DFT results

| formula | symmetry | theory | result | experiment |
|---|---|---|---|---|
| K2ZnSe2 | Ibam, #72 | PET-OMAD-S (machine-learned potential) | min. optical phonon freq. at Γ (imag. as negative) 61.78 cm⁻¹ | - |
| LaOs4B4 | P42/n, #86 | r2SCAN | mean imaginary dielectric constant ε₂ due to interband transitions at wavelengths of 800 to 2500 nm 17 | - |
| C8H4N8Tl2 | C2/c, #15 | r2SCAN+rVV10 | electron effective mass m* along a direction tilted 7° from the reciprocal axis a* 1.6 m0; me*[010] 5.2 m0; electron mass 7° off the c-axis 23 m0 | - |
| CsLu7Se11 | Cmce, #64 | PBE | a-axis lattice constant 16.060 angstrom; lattice parameter b 13.965 angstrom; c-axis lattice parameter 19.685 angstrom | a = 15.849, b = 13.858, c = 19.509 Å (293 K, diffraction, on the paper's own axes) |